First-principles data

r²SCAN+U+rVV10 predicts that FeSn2(BO3)2 (space group C2/m) has a net magnetic moment μ of 0.00 μ_B/atom.
DFT-r2SCAN gives RuYZn (space group Imma) a net magnetic moment μ of 0.16 μ_B/atom.
DFT-r2SCAN predicts that CuO₈P₂V (space group P2₁/m) has a net magnetic moment μ of 0.00 μ_B/atom.
r²SCAN+rVV10 gives Ga₂Mn₂S₅ (space group P-3m1) (in the ferromagnetic phase) a net magnetic moment μ of 1.11 μ_B/atom.
r²SCAN+rVV10 predicts that Ba₂Cr₄GeSe₁₀ (space group P-1) has a net magnetic moment μ of 0.00 μ_B/atom.
DFT-r2SCAN gives O₄Y₂ (space group C2/m) a net magnetic moment μ of 0.00 μ_B/atom.
r²SCAN+rVV10 predicts that nevskite (bismuth monoselenide) (space group P-3m1) has a net magnetic moment μ of 0.00 μ_B/atom.
r²SCAN+rVV10 predicts that Br₆Cs₂LiZr (space group R-3m) has a net magnetic moment μ of 0.00 μ_B/atom.
DFT-r2SCAN gives Pt₉RhSn₂ (space group P4/mmm) a net magnetic moment μ of 0.26 μ_B/atom.
r²SCAN+U+rVV10 gives Mn₂O₆Rh (space group P-31m) a net magnetic moment μ of 0.56 μ_B/atom.
DFT-r2SCAN gives Ba5Zn2In (space group I4/mcm) a net magnetic moment μ of 0.03 μ_B/atom.
DFT-r2SCAN gives La4Cd2TlIn (space group R-3m) a net magnetic moment μ of 0.22 μ_B/atom.
DFT-r2SCAN gives Cu3Au-type Pt₃V a net magnetic moment μ of 0.34 μ_B/atom. Experiment gives it a saturation moment per atom of 0.025 μB (4.2 K, high-field magnetization to 150 kOe).
DFT-r2SCAN predicts that CoRhTiZn (space group F-43m) has a net magnetic moment μ of 0.00 μ_B/atom.
DFT (LDA) predicts that As₄CaCo₄La (space group P4/mmm) has a net magnetic moment μ of 0.30 μ_B/atom.
r²SCAN+U+rVV10 predicts that CaI₁₂Mn₅ (space group C2/m) has a net magnetic moment μ of 0.28 μ_B/atom.
r²SCAN+U gives CrLi₄Mn₃O₁₆P₄ (space group Pm) a net magnetic moment μ of 0.04 μ_B/atom.
DFT-r2SCAN predicts that Te₅Y₂ (space group Cmcm) has a net magnetic moment μ of 0.00 μ_B/atom.
HSE12s predicts that AuCaCoGe₂ (space group F222) has a net magnetic moment μ of 0.40 μ_B/atom.
SCAN predicts that AlGeLaO₆Sr (space group R3) has a net magnetic moment μ of 0.00 μ_B/atom.
DFT-r2SCAN gives Ru-1212 (RuGd-1212) (space group P4/mbm) a net magnetic moment μ of 0.21 μ_B/atom.
DFT-r2SCAN gives Mn₃S₆Ti (space group R3) a net magnetic moment μ of 1.30 μ_B/atom.
DFT-PBEsol predicts that Cu₄MoNbTi₆ (space group Pmmm) ((2,2) superlattice) has a net magnetic moment μ of 0.11 μ_B/atom.
r²SCAN+rVV10 predicts that Cr₂SnTe₅ (space group R-3m) has a net magnetic moment μ of 0.00 μ_B/atom.
r²SCAN+U gives CsO₅Sr₂U (space group Immm) a net magnetic moment μ of 0.00 μ_B/atom.
DFT-r2SCAN predicts that B20-type manganese monogermanide has a net magnetic moment μ of 0.00 μ_B/atom. In experiments on it, the saturation moment per atom is 1 μB (cubic B20 (FeSi type), ceramic, high-field magnetisation).
HSE12s gives C₆Mn₂N₆Ru (space group P-31m) a net magnetic moment μ of 0.00 μ_B/atom.